Simulation summary

compound; symmetry; case; theory; remark; result; measured
Co-Pt compound CoPt3; P-6m2, No. 187; -; DFT-HSE06; -; "density of states within about 0.4 eV of the Fermi level 0.621 states/eV per atom; spin polarisation near the Fermi level -33.85 %; largest spin moment on one atom 2.396 μB"; CoPt3 (Pm-3m): ordered moment = 1.64 μB (for Co, polarized neutron diffraction)
Ti-Ru-Cu compound Ti3Ru2Cu; P4/mmm, No. 123; -; DFT-r2SCAN; -; density of states within about 0.4 eV of the Fermi level 0.639 states/eV per atom; -
calcium yttrium selenide (Ca2YSe3); C2/m, No. 12; -; HSEsol; -; density of states within about 0.4 eV of the Fermi level 0.259 states/eV per atom; -
hafnium platinum antimonide (Hf2Pt9Sb); P4/mmm, No. 123; neutral Pt vacancy (V(Pt)) (site 1 of 4), 24-site supercell; DFT (LDA); -; density of states within about 0.4 eV of the Fermi level 0.401 states/eV per atom; -
Ba2SrY3Ag3Ga3; Imm2, No. 44; -; DFT-r2SCAN; -; density of states within about 0.4 eV of the Fermi level 0.647 states/eV per atom; -
Pb2SnSi3C6; P1, No. 1; -; r2SCAN+rVV10+SOC; -; density of states within about 0.4 eV of the Fermi level 0.091 states/eV per atom; -
Li-Ag-Cu compound Li3Ag2Cu; Amm2, No. 38; -; TASK; -; density of states within about 0.4 eV of the Fermi level 0.272 states/eV per atom; -
Y-Zn-Bi compound Y5Zn2Bi; I4/mcm, No. 140; -; optPBE-vdW; -; density of states within about 0.4 eV of the Fermi level 0.991 states/eV per atom; -
Y6SiTe3S2; C2/m, No. 12; neutral Si on the Te site (Si(Te)) (site 2 of 2), 36-site supercell; DFT-HSE06; -; density of states within about 0.4 eV of the Fermi level 0.308 states/eV per atom; -
Mo-Ir compound MoIr; Pmma, No. 51; -; DFT-r2SCAN; -; density of states within about 0.4 eV of the Fermi level 0.621 states/eV per atom; -
SrAuSi; P63/mmc; neutral Au vacancy, 24-atom cell; DFT-PBEsol; -; density of states within about 0.4 eV of the Fermi level 0.649 states/eV per atom; -
TiMn2S6; -; neutral S vacancy (next to 3 Mn) in a sheet, 27-atom cell; DFT-PBEsol; doubtful: the moment doesn't fit the electron count, so bands are partly filled on this k-mesh; "density of states within about 0.4 eV of the Fermi level 0.440 states/eV per atom; spin polarisation near the Fermi level -24.00 %; net spin moment of the cell 16.74 μB; largest spin moment on one atom 2.617 μB"; -
titanium indium nitride (Ti3InN2); P6_3/mmc, No. 194; neutral In vacancy (V(In)), 48-site supercell; DFT-PBEsol; -; density of states within about 0.4 eV of the Fermi level 0.560 states/eV per atom; -
Ta4WC2N3; Cm, No. 8; neutral Ta vacancy (V(Ta)) (next to 3 C and 3 N), 30-site supercell; HSEsol; -; density of states within about 0.4 eV of the Fermi level 0.217 states/eV per atom; -
Eu-Ag-In compound EuAg4In8; C2/m, No. 12; -; DFT-PBEsol; -; "density of states within about 0.4 eV of the Fermi level 0.576 states/eV per atom; spin polarisation near the Fermi level 40.89 %; largest spin moment on one atom 6.883 μB"; -
Y-Cu-In compound Y3Cu2In3; P31m, No. 157; neutral In vacancy (V(In)), 24-site supercell; r2SCAN+SOC; -; density of states within about 0.4 eV of the Fermi level 0.626 states/eV per atom; -
HfZr2Ru4Ge4; Immm; -; HISS; -; density of states within about 0.4 eV of the Fermi level 0.397 states/eV per atom; -
copper tin telluride (Cu2SnTe3); Cc, No. 9; -; DFT-PBEsol; -; density of states within about 0.4 eV of the Fermi level 0.252 states/eV per atom; -
Hg4SiGe3Te4; P3m1, No. 156; biaxial ε_∥ = -0.75%, (0001) plane; v2-sregTM; -; density of states within about 0.4 eV of the Fermi level 0.203 states/eV per atom; -
ordered YTe0.5S0.5; R3m, No. 160; I atom occupying a Te lattice site (I(Te)), 1 in every 13 substituted; r2SCAN+SOC; doubtful: the average over energy may be far from the value at the Fermi level itself, and can even change the other way; density of states within about 0.4 eV of the Fermi level 0.365 states/eV per atom; -
YSiGe; P6/mmm, No. 191; superlattice with a 1 + 1 repeat; DFT-r2SCAN; -; density of states within about 0.4 eV of the Fermi level 0.453 states/eV per atom; -
ordered Hf1.5Zr0.5Rh; P4mm, No. 99; -; DFT-HSE06; -; density of states within about 0.4 eV of the Fermi level 0.556 states/eV per atom; -
Ba-Au-Sn compound BaAuSn; Imm2, No. 44; -; r2SCAN+D3(BJ); -; density of states within about 0.4 eV of the Fermi level 0.352 states/eV per atom; -
Ga2Al3N3P2; R3m, No. 160; S atom occupying a P lattice site (S(P)) (next to 1 Al and 3 Ga), 1 in every 8 substituted; DFT-PBEsol; -; density of states within about 0.4 eV of the Fermi level 0.104 states/eV per atom; -
CuAl2O4; Fd-3m; -; DFT-PBEsol; -; "density of states within about 0.4 eV of the Fermi level 0.481 states/eV per atom; spin polarisation near the Fermi level -71.90 %; largest spin moment on one atom 0.628 μB"; -
Ir-Ni compound Ir3Ni; P4/mmm, No. 123; Pd atom occupying a Ni lattice site (Pd(Ni)), 1 in every 8 substituted; DFT-r2SCAN; -; density of states within about 0.4 eV of the Fermi level 1.066 states/eV per atom; -
CaAg2TeSe4; Imma, No. 74; -; DFT-r2SCAN; -; density of states within about 0.4 eV of the Fermi level 0.370 states/eV per atom; -
zirconium cobalt germanide (ZrCo2Ge3); I4/mmm, No. 139; biaxial ε_∥ = -2%, (001) plane; DFT-r2SCAN; -; "density of states within about 0.4 eV of the Fermi level 0.578 states/eV per atom; energy relative to the unstrained cell 10.17 meV/atom; mean in-plane stress, positive in tension -4.831 GPa"; -
barium gold indium germanide (BaAuIn2Ge); I4mm, No. 107; -; r2SCAN-L; -; density of states within about 0.4 eV of the Fermi level 0.354 states/eV per atom; -
Zr2NiIr3; R-3m; -; mBEEF; -; density of states within about 0.4 eV of the Fermi level 0.899 states/eV per atom; -
L10 CoPt; P4/mmm; -; r2SCAN-L; -; "density of states within about 0.4 eV of the Fermi level 0.998 states/eV per atom; spin polarisation near the Fermi level -59.87 %; largest spin moment on one atom 1.931 μB"; ordered moment = 1.7 μB (for Co, on a powder)
PtSTe; P2_1/m, No. 11; -; WC; -; density of states within about 0.4 eV of the Fermi level 0.344 states/eV per atom; -